Computed values

At the r²SCAN0 level, Zn3Cd3SeTe5 [P3m1, no. 156] (under 1 GPa) shows a calculated direct gap Eg,dir of 2.123 eV.
At the r²SCAN+rVV10 level, U2Se3S [C2/m, no. 12] shows a calculated smallest valence-to-conduction band separation at the same k-point of 0.36 eV and a calculated band gap with SOC of 0.11 eV.
According to r²SCAN, NbFr3F7 [Cm, no. 8] has an electron effective mass for density of states calculations of 19 m0, a CB effective density of states at 300 K of 2.1e+21 cm⁻³, an energy distance to the next-lowest conduction band with the same spin orientation of 0.36 eV, an energy separation to the opposite-spin conduction band minimum of 0.44 eV, a hole density-of-states effective mass of 14 m0 and an effective density of states at the valence band edge at 300 K of 1.3e+21 cm⁻³.
At the PET-MAD-S 1.6 (machine-learned potential) level, TiCu3LiTe4 [P-43m, no. 215] shows a wavenumber of the lowest-lying optical phonon at the Brillouin zone centre (negative if imaginary) of 53.25 cm-1.
At the r²SCAN with HSE06 band edges level, the point defect K_Ba in barium aluminum niobate [Fm-3m, no. 225] shows an acceptor level (0/-) above Ev of 0.47 eV and an acceptor level (0/-) below Ec of 4.02 eV.
According to r²SCAN shifted to the HSE06 gap, SrAg2F4 [Cmmm] has a refractive index along the a axis at 589 nm of 1.72, a refractive index n along [010] at λ = 589 nm of 1.70 and a real part of the refractive index for E ∥ c at 589 nm of 1.72.
At the r²SCAN+U level, WPuTlO6 [Imma, no. 74] shows a local magnetic moment on Pu of 2.75 Bohr magnetons.
According to r²SCAN, TcTiLi4O6 [C2, no. 5] has an energy offset ΔE to the next same-spin valence band of 0.02 eV.
According to r²SCAN, SnInCuS4 [Imma, no. 74] (T/K = 600) has a third-order anharmonic force in classically sampled thermal configurations as a percent of the harmonic force of 27, a % of heat-carrying phonon scattering from 4ph processes of 19 and a percentage contribution of tunneling to thermal conductivity of 14.
According to r²SCAN, Ga5Zn3Sr2 [P-4m2, no. 115] has an E-modulus of 76.8 GPa, a Poisson's ratio σ of 0.28, a crystallographic density Dx of 5.87 g/cm3 and a bulk modulus (K) of 58.2 GPa.
According to r²SCAN, MoHf2B2 [Immm, no. 71] has a spectral width of the hyperbolic regime of 0.00 eV and a mean imaginary part of the interband dielectric function from 800 to 2500 nm of 39.
According to r²SCAN with spin–orbit coupling, holes in IrCuSiS4 [Imma, no. 74] (remark: The undoped crystal's own electrons and holes change the coefficient by 10 μV/K or more up to 10¹⁸ per cm³ at 900 K, and the second set's often at heavier doping and lower temperature too. Those values hang on the gap, and on giving electrons and holes the same relaxation time. r2SCAN usually makes a gap too narrow. HSE06 gives these bands a gap of 2.05 eV) has a thermoelectric power at 600 K and a carrier density of 1e+18 cm⁻³ of 778 μV/K, a thermoelectric power at 600 K and a carrier density of 1e+19 cm⁻³ of 579 μV/K, a thermoelectric power at 600 K and a carrier density of 1e+20 cm⁻³ of 381 μV/K and a thermoelectric power at 600 K and a carrier density of 1e+21 cm⁻³ of 187 μV/K.
At the PBEsol+SOC level, VInO3 [P63/mmc] shows a DOS within ~0.2 eV of EF of 0.934 states/eV per atom, a largest local spin magnetic moment μ_spin of 1.950 Bohr magnetons and a magnitude of the largest atomic orbital magnetic moment of 0.042 Bohr magnetons.
According to r²SCAN, potassium hypophosphite [C2/c, no. 15] has an isochoric specific heat capacity (298 K) of 0.837 kJ/(kg K).
According to HISS, C10H8N6 [P2_1, no. 4] has a calculated direct gap Eg,dir of 5.304 eV.
At the r²SCAN level, IrCoP [F-43m, no. 216] shows a plasma frequency of 6.77 eV, an rms band velocity at the Fermi level of 8.04 ×10⁵ m/s and a ρ0λ product of 8.70 ×10⁻¹⁶ Ω m².
At the r²SCAN+U level, a (10-11)-oriented palladium cobaltate delafossite surface (outermost layer half a layer of Pd, subsurface O) shows an isotropic surface stress f (tensile positive) of 1.5 N/m.
When AgAuF4 (I4/mcm) is measured, the volume is 15.12 Å³/atom (diffraction). According to r²SCAN, silver tetrafluoroaurate [I4/mcm, no. 140] has a V/N of 15 Å3/atom.
According to r²SCAN, BaPdPtIn2 [P4/nmm] has a Ba 5d partial density of states at the Fermi level per eV per Ba atom of 0.55, a Pd 4d partial density of states at the Fermi level per eV per Pd atom of 0.23, a Pt 5d partial density of states at the Fermi level per eV per Pt atom of 0.27, an In 5s partial density of states at the Fermi level per eV per In atom of 0.083 and an In 5p partial density of states at the Fermi level per eV per In atom of 0.68.
At the r²SCAN+D3(BJ) level, C10H18Br2N4S2Sn [P-1, no. 2] shows a formation energy of -0.2 eV/atom.
At the r²SCAN level, Ti8C4O3N [R-3m, no. 166] shows a size of the N NMR quadrupolar coupling CQ of 0.176 MHz and a highest ν_NQR(N) of 0.132 MHz.
At the r²SCAN level, Pd4MnMo [P4/mmm, no. 123] shows a shear modulus of 78.8 GPa, an E-modulus of 207 GPa, a Poisson's ratio σ of 0.31, a crystallographic density Dx of 10.8 g/cm3, a bulk modulus (K) of 185 GPa and a universal anisotropy of 0.72.
According to r²SCAN, NiPtCuZn [F-43m] has an unscreened free-electron (Drude) plasma energy of 5.40 eV, a lowest plasmon energy of 14.16 eV, a localized surface plasmon resonance quality factor −ε1/ε2 at 633 nm of 0.22, a solar absorptance of an opaque sample of 37 %, a visible light transmission (VLT) through a 10 nm film of 22 % and a mean imaginary part of the interband dielectric function from 800 to 2500 nm of 34.
According to r²SCAN, AlPd2Zr2Sb [I-42d, no. 122] has a Vzz(Zr) of -3.89 ×10²¹ V/m², an EFG asymmetry parameter η at the Zr site of 0.91, a size of the Zr NMR quadrupolar coupling CQ of 16.6 MHz, a highest ν_NQR(Zr) of 4.44 MHz, a Vzz(Al) of -0.177 ×10²¹ V/m² and an EFG asymmetry parameter η at the Al site of 0.00.